compound, space group, system, theory, result, experiment
Bi2Sn3Se6, C2/m, -, "a learned potential, harmonic, on a structure that the potential relaxed and DFT didn't", "upper edge divided by lower edge of the lowest-frequency gap in the phonon spectrum computed with a machine-learning force field (1 without a gap) 1; zero-point energy from a machine-learned potential 17.2 meV per atom; S_vib (298 K, MLIP) 527 J/(mol K)", -
ZrTc2, Fd-3m, -, "PBEsol, harmonic", "ratio of upper to lower edge frequency of the lowest phonon band gap (PBEsol, 1 if no gap) 1; zero-point vibrational energy calculated with PBEsol 28.3 meV per atom; phonon entropy at 298 K calculated with the PBEsol functional 104.4 J/(mol K)", -
InN (indium(III) nitride), -, -, PET-OMAD-S (machine-learned potential), minimum optical phonon frequency ω_min at the Γ point (imaginary modes negative) 78.02 1/cm; average linear thermal expansion coefficient at 300 K 5.154 ppm/°C; linear thermal expansion coefficient perpendicular to the c axis at 300 K 4.044 ppm/°C; linear thermal expansion coefficient parallel to the c axis at 300 K 7.374 ppm/°C; average Grüneisen parameter at 300 K 0.948; heat capacity at constant pressure (300 K) 39.58 J/(mol K), "linear thermal expansion coefficient 3.8 10⁻⁶/K (wurtzite, 298 K), linear thermal expansion coefficient 3.8 10⁻⁶/K (in the basal plane, 295 K), linear thermal expansion coefficient 3 10⁻⁶/K (along c), heat capacity 41.7 J/(mol K) (298 K)"
AgCaCl3, C2/m, temperature: 300, "PET-OMAD, anharmonic (SCPH), at 300 K (on a structure that the potential relaxed and DFT didn't)", "volume at 300 K from SCPH with a machine-learned potential 26.18 Å³ per atom; S_vib (300 K, SCPH, MLIP) 202.0 J/(mol K)", -
pyrite-type iron ditelluride (FeTe2), -, -, PBEsol, minimum optical phonon frequency ω_min at the Γ point (imaginary modes negative) 101.5 1/cm; average linear thermal expansion coefficient at 300 K 9.267 ppm/°C; average Grüneisen parameter at 300 K 1.615; heat capacity at constant pressure (300 K) 71.43 J/(mol K); entropy S at T = 298.15 K 94.20 J/(mol K), "FeTe2 (Pnnm): heat capacity 73.89 J/(mol K) (302.2 K), standard entropy 100 J/(mol K) (298.15 K, evaluated compilation)"
HfIrSn, F-43m, -, "PBEsol, harmonic", "ratio of upper to lower edge frequency of the lowest phonon band gap (PBEsol, 1 if no gap) 1; zero-point vibrational energy calculated with PBEsol 22.9 meV per atom; phonon entropy at 298 K calculated with the PBEsol functional 119.1 J/(mol K)", -
CaO (quicklime), -, -, PBE, average linear thermal expansion coefficient at 300 K 13.05 ppm/°C; average Grüneisen parameter at 300 K 1.651; heat capacity at constant pressure (300 K) 43.48 J/(mol K); entropy S at T = 298.15 K 41.98 J/(mol K), "linear thermal expansion coefficient 13.8 10⁻⁶/K (cubic, 293 to 1273 K), Grüneisen parameter 1.19, heat capacity 43.2 J/(mol K) (298 K), standard entropy 39.75 J/(mol K)"
AuPd2In, P-3m1, -, PBEsol, entropy S at T = 298.15 K 169.80 J/(mol K), -
KLiS, P4/nmm, -, PBEsol, average linear thermal expansion coefficient at 300 K 26.48 ppm/°C; average Grüneisen parameter at 300 K 1.357; heat capacity at constant pressure (300 K) 69.90 J/(mol K); entropy S at T = 298.15 K 86.73 J/(mol K), -
rock-salt magnesium telluride (MgTe), -, -, PBEsol, average linear thermal expansion coefficient at 300 K 18.61 ppm/°C; average Grüneisen parameter at 300 K 1.819; heat capacity at constant pressure (300 K) 49.42 J/(mol K); entropy S at T = 298.15 K 79.36 J/(mol K), MgTe (phase not stated): standard entropy 74.48 J/(mol K) (298.15 K)
GaP (gallium(III) phosphide), -, -, PBEsol, average linear thermal expansion coefficient at 300 K 4.925 ppm/°C; average Grüneisen parameter at 300 K 0.700; heat capacity at constant pressure (300 K) 43.76 J/(mol K); entropy S at T = 298.15 K 52.42 J/(mol K), "linear thermal expansion coefficient 4.65 10⁻⁶/K (cubic), Grüneisen parameter 0.76 (high-temperature value, thermal expansion), heat capacity 44.4 J/(mol K) (298 K), standard entropy 52.33 J/(mol K) (298 K)"
sphalerite-type cadmium selenide (CdSe), -, -, PET-OMAD-S (machine-learned potential), average linear thermal expansion coefficient at 300 K 3.205 ppm/°C; average Grüneisen parameter at 300 K 0.347; heat capacity at constant pressure (300 K) 48.20 J/(mol K); entropy S at T = 298.15 K 86.52 J/(mol K), "CdSe (P63mc): linear thermal expansion coefficient 3.8 10⁻⁶/K (300 K), heat capacity 11.855 cal/(mol K) (298 K); CdSe (hexagonal, P63mc): standard entropy 83.3 J/(mol K) (298 K)"